{"compound": "AuAg4Ca", "space_group": "F-43m, cubic", "method": "r2SCAN", "ΔE_hull [meV/atom]": 73, "cohesive energy per atom [eV per atom]": 3.05, "electronic density of states at the Fermi level N(EF) [per eV per atom]": 0.36, "unrenormalised electronic heat capacity coefficient [mJ/(mol K²)]": 5.10, "crystal density [g/cm3]": 9.41, "DFT+SOC formation energy [eV per atom]": -0.212}
{"compound": "Ni2Hf2P3", "space_group": "C2/m, monoclinic", "method": "r2SCAN", "ΔE_hull [meV/atom]": 37, "cohesive energy per atom [eV per atom]": 5.66, "electronic density of states at the Fermi level N(EF) [per eV per atom]": 0.38, "unrenormalised electronic heat capacity coefficient [mJ/(mol K²)]": 6.23, "crystal density [g/cm3]": 9.14, "DFT+SOC formation energy [eV per atom]": -1.055}
{"compound": "RuFeMn6", "space_group": "Cmmm, orthorhombic", "method": "r2SCAN", "ΔE_hull [meV/atom]": 15, "cohesive energy per atom [eV per atom]": 3.85, "electronic density of states at the Fermi level N(EF) [per eV per atom]": 0.34, "unrenormalised electronic heat capacity coefficient [mJ/(mol K²)]": 6.40, "crystal density [g/cm3]": 7.40}
{"compound": "TiMoS3Se", "space_group": "P3m1", "method": "PBEsol+DMFT", "electronic specific heat coefficient [mJ/(mol K²)]": 3.600}
{"compound": "Ta3SrBa4O12", "space_group": "Im-3m, cubic", "method": "r2SCAN", "ΔE_hull [meV/atom]": 78, "cohesive energy per atom [eV per atom]": 6.57, "electronic density of states at the Fermi level N(EF) [per eV per atom]": 0.29, "unrenormalised electronic heat capacity coefficient [mJ/(mol K²)]": 13.6, "crystal density [g/cm3]": 7.63, "DFT+SOC formation energy [eV per atom]": -3.175}
{"compound": "YTlTe2", "space_group": "C2/m", "method": "PBEsol", "direction-averaged CLTE at 300 K [ppm/°C]": 18.21, "average Grüneisen parameter at 300 K": 1.580, "heat capacity Cp at 300 K [J/(mol K)]": 100.52, "entropy at 298.15 K [J/(mol K)]": 198.52}
{"compound": "La2Ru2Ga", "space_group": "Cmce", "method": "r2SCAN", "ΔE_hull [meV/atom]": 14, "cohesive energy per atom [eV per atom]": 5.12, "electronic density of states at the Fermi level N(EF) [per eV per atom]": 0.59, "unrenormalised electronic heat capacity coefficient [mJ/(mol K²)]": 7.00, "crystal density [g/cm3]": 8.31}
{"compound": "Zn3Pd4CaSr2", "space_group": "P-4m2, tetragonal", "method": "r2SCAN", "ΔE_hull [meV/atom]": 55, "cohesive energy per atom [eV per atom]": 3.23, "electronic density of states at the Fermi level N(EF) [per eV per atom]": 0.41, "unrenormalised electronic heat capacity coefficient [mJ/(mol K²)]": 9.7, "crystal density [g/cm3]": 6.54}
{"compound": "Pd5NaAs2", "space_group": "Immm, orthorhombic", "method": "r2SCAN", "ΔE_hull [meV/atom]": 15, "cohesive energy per atom [eV per atom]": 3.83, "electronic density of states at the Fermi level N(EF) [per eV per atom]": 0.43, "unrenormalised electronic heat capacity coefficient [mJ/(mol K²)]": 8.08, "crystal density [g/cm3]": 8.45}
{"compound": "SnBaP2Se8", "space_group": "P-3, trigonal", "method": "r2SCAN+rVV10", "heat capacity Cv at 50 K [J/(mol K)]": 131, "heat capacity Cv at 100 K [J/(mol K)]": 205, "heat capacity Cv at 200 K [J/(mol K)]": 259, "heat capacity Cv at 298 K [J/(mol K)]": 278, "heat capacity Cv at 600 K [J/(mol K)]": 294, "heat capacity Cv at 1000 K [J/(mol K)]": 298}
{"compound": "Sc5Sb3", "space_group": "Pnma, orthorhombic", "method": "r2SCAN", "ΔE_hull [meV/atom]": 0.0, "cohesive energy per atom [eV per atom]": 4.45, "electronic density of states at the Fermi level N(EF) [per eV per atom]": 0.61, "unrenormalised electronic heat capacity coefficient [mJ/(mol K²)]": 11.44, "crystal density [g/cm3]": 5.26, "DFT+SOC formation energy [eV per atom]": -0.971, "expt.": "formation enthalpy -763.2 kJ/mol, or -0.9888 eV/atom (powder, 298 K, high-temperature direct synthesis calorimetry)"}
{"compound": "ReCoBa2O6", "space_group": "Fm-3m, cubic", "method": "r2SCAN+U", "heat capacity Cv at 50 K [J/(mol K)]": 44, "heat capacity Cv at 100 K [J/(mol K)]": 104, "heat capacity Cv at 200 K [J/(mol K)]": 175, "heat capacity Cv at 298 K [J/(mol K)]": 208, "heat capacity Cv at 600 K [J/(mol K)]": 237, "heat capacity Cv at 1000 K [J/(mol K)]": 245}
{"compound": "VTiZr2", "space_group": "Fm-3m, cubic", "method": "r2SCAN", "ΔE_hull [meV/atom]": 0.0, "cohesive energy per atom [eV per atom]": 5.22, "electronic density of states at the Fermi level N(EF) [per eV per atom]": 0.71, "unrenormalised electronic heat capacity coefficient [mJ/(mol K²)]": 6.72, "crystal density [g/cm3]": 5.80}
{"compound": "TlRa2Ca3Cu4O11", "space_group": "Pmm2", "method": "r2SCAN", "cohesive energy per atom [eV per atom]": 4.61, "electronic density of states at the Fermi level N(EF) [per eV per atom]": 0.17, "unrenormalised electronic heat capacity coefficient [mJ/(mol K²)]": 8.4, "crystal density [g/cm3]": 6.98, "DFT+SOC formation energy [eV per atom]": -1.845}
{"compound": "Zn2Ag5Ba5", "space_group": "C2/m, monoclinic", "method": "r2SCAN", "ΔE_hull [meV/atom]": 48, "cohesive energy per atom [eV per atom]": 2.51, "electronic density of states at the Fermi level N(EF) [per eV per atom]": 0.71, "unrenormalised electronic heat capacity coefficient [mJ/(mol K²)]": 20.2, "crystal density [g/cm3]": 5.76}
{"compound": "Ga3Pd2Ca2", "space_group": "C2/m, monoclinic", "method": "r2SCAN", "ΔE_hull [meV/atom]": 21, "cohesive energy per atom [eV per atom]": 3.70, "electronic density of states at the Fermi level N(EF) [per eV per atom]": 0.35, "unrenormalised electronic heat capacity coefficient [mJ/(mol K²)]": 5.81, "crystal density [g/cm3]": 5.96}
{"compound": "BiCaO3", "space_group": "R3, rhombohedral", "method": "r2SCAN", "heat capacity Cv at 50 K [J/(mol K)]": 19.5, "heat capacity Cv at 100 K [J/(mol K)]": 48.0, "heat capacity Cv at 200 K [J/(mol K)]": 86.0, "heat capacity Cv at 298 K [J/(mol K)]": 103.5, "heat capacity Cv at 600 K [J/(mol K)]": 118.5, "heat capacity Cv at 1000 K [J/(mol K)]": 122.5}
{"compound": "WHf2Si2", "space_group": "P4/mbm, tetragonal", "system": "element: Hf", "method": "r2SCAN, harmonic", "high-to-low edge ratio of the lowest-lying vibrational band gap at the r2SCAN level (1 if no gap opens)": 1.89, "zero-point energy (r2SCAN) [meV/atom]": 42.3, "S_vib(298 K, r2SCAN) [J/(mol K)]": 142.0, "mean vibration frequency of hafnium atoms with the r²SCAN meta-GGA [cm⁻¹]": 133, "average force constant of the Hf atoms from the r2SCAN meta-GGA [N/m]": 215, "RMS displacement of Hf along one axis at 0 K (r2SCAN) [Å]": 0.0282}
{"compound": "GaLa", "space_group": "Pm-3m, cubic", "method": "r2SCAN", "ΔE_hull [meV/atom]": 67, "cohesive energy per atom [eV per atom]": 4.01, "electronic density of states at the Fermi level N(EF) [per eV per atom]": 0.41, "unrenormalised electronic heat capacity coefficient [mJ/(mol K²)]": 1.94, "crystal density [g/cm3]": 6.45}
{"compound": "CuPtSrGe2", "space_group": "I-4m2, tetragonal", "method": "r2SCAN", "ΔE_hull [meV/atom]": 33, "cohesive energy per atom [eV per atom]": 4.43, "electronic density of states at the Fermi level N(EF) [per eV per atom]": 0.45, "unrenormalised electronic heat capacity coefficient [mJ/(mol K²)]": 5.35, "crystal density [g/cm3]": 8.47, "DFT+SOC formation energy [eV per atom]": -0.589}
{"compound": "Cu5Pd6Co", "space_group": "Immm, orthorhombic", "method": "r2SCAN", "ΔE_hull [meV/atom]": 0.0, "cohesive energy per atom [eV per atom]": 4.17, "electronic density of states at the Fermi level N(EF) [per eV per atom]": 0.52, "unrenormalised electronic heat capacity coefficient [mJ/(mol K²)]": 14.8, "crystal density [g/cm3]": 10.58}
{"compound": "Ni21Lu2B6", "space_group": "Fm-3m, cubic", "method": "r2SCAN", "ΔE_hull [meV/atom]": 0.0, "cohesive energy per atom [eV per atom]": 5.29, "electronic density of states at the Fermi level N(EF) [per eV per atom]": 0.51, "unrenormalised electronic heat capacity coefficient [mJ/(mol K²)]": 34.8, "crystal density [g/cm3]": 9.35}
{"compound": "RuWV2", "space_group": "P4/mmm, tetragonal", "method": "r2SCAN", "ΔE_hull [meV/atom]": 19, "cohesive energy per atom [eV per atom]": 6.16, "electronic density of states at the Fermi level N(EF) [per eV per atom]": 0.42, "unrenormalised electronic heat capacity coefficient [mJ/(mol K²)]": 4.00, "crystal density [g/cm3]": 11.59, "DFT+SOC formation energy [eV per atom]": -0.255}
{"compound": "InRuCa3P4", "space_group": "Cmc2_1, orthorhombic", "method": "PET-MAD, harmonic, on a structure that the potential relaxed and DFT didn't", "ω_upper/ω_lower of the lowest phonon gap (MLIP, 1 if none)": 1.06, "zero-point vibrational energy (ZPVE) from a machine-learning interatomic potential [meV/atom]": 37.5, "S_vib (298 K, MLIP) [J/(mol K)]": 267.3}
{"compound": "CuIr5La8", "space_group": "I-4, tetragonal", "method": "r2SCAN", "ΔE_hull [meV/atom]": 9, "cohesive energy per atom [eV per atom]": 5.75, "electronic density of states at the Fermi level N(EF) [per eV per atom]": 0.23, "unrenormalised electronic heat capacity coefficient [mJ/(mol K²)]": 7.4, "crystal density [g/cm3]": 9.64, "DFT+SOC formation energy [eV per atom]": -0.644}
{"compound": "PdY2Si3", "space_group": "P6/mmm, hexagonal", "method": "r2SCAN", "ΔE_hull [meV/atom]": 0.0, "cohesive energy per atom [eV per atom]": 5.35, "electronic density of states at the Fermi level N(EF) [per eV per atom]": 0.35, "unrenormalised electronic heat capacity coefficient [mJ/(mol K²)]": 4.92, "crystal density [g/cm3]": 5.24}
{"compound": "In3Au2AgY2Ba", "space_group": "Amm2, orthorhombic", "method": "r2SCAN", "ΔE_hull [meV/atom]": 91, "cohesive energy per atom [eV per atom]": 3.67, "electronic density of states at the Fermi level N(EF) [per eV per atom]": 0.44, "unrenormalised electronic heat capacity coefficient [mJ/(mol K²)]": 9.27, "crystal density [g/cm3]": 8.60, "DFT+SOC formation energy [eV per atom]": -0.659}
{"compound": "GaCo4Ti3", "space_group": "R-3m, rhombohedral", "method": "r2SCAN", "ΔE_hull [meV/atom]": 0.0, "cohesive energy per atom [eV per atom]": 4.94, "electronic density of states at the Fermi level N(EF) [per eV per atom]": 0.28, "unrenormalised electronic heat capacity coefficient [mJ/(mol K²)]": 5.20, "crystal density [g/cm3]": 7.28}
{"compound": "ZnSbN", "space_group": "Cm", "method": "r2SCAN+rVV10", "ΔE_hull [meV/atom]": 110, "cohesive energy per atom [eV per atom]": 3.04, "electronic density of states at the Fermi level N(EF) [per eV per atom]": 0.17, "unrenormalised electronic heat capacity coefficient [mJ/(mol K²)]": 1.17, "crystal density [g/cm3]": 4.77, "DFT+SOC formation energy [eV per atom]": 0.052}
{"compound": "Au4Mg2YCa", "space_group": "R-3m, rhombohedral", "method": "r2SCAN", "ΔE_hull [meV/atom]": 34, "cohesive energy per atom [eV per atom]": 3.66, "electronic density of states at the Fermi level N(EF) [per eV per atom]": 0.53, "unrenormalised electronic heat capacity coefficient [mJ/(mol K²)]": 10.08, "crystal density [g/cm3]": 9.72, "DFT+SOC formation energy [eV per atom]": -0.755}
{"compound": "NiPd2Co2(110) surface", "space_group": "I4mm, tetragonal", "system": "slab thickness = 3.7 Å", "method": "PBEsol+DMFT", "electronic specific heat coefficient [mJ/(mol K²)]": 176.75}
{"compound": "Ta5Ti5Si6", "space_group": "Amm2, orthorhombic", "method": "r2SCAN", "ΔE_hull [meV/atom]": 34, "cohesive energy per atom [eV per atom]": 6.40, "electronic density of states at the Fermi level N(EF) [per eV per atom]": 0.70, "unrenormalised electronic heat capacity coefficient [mJ/(mol K²)]": 26.6, "crystal density [g/cm3]": 8.88, "DFT+SOC formation energy [eV per atom]": -0.708}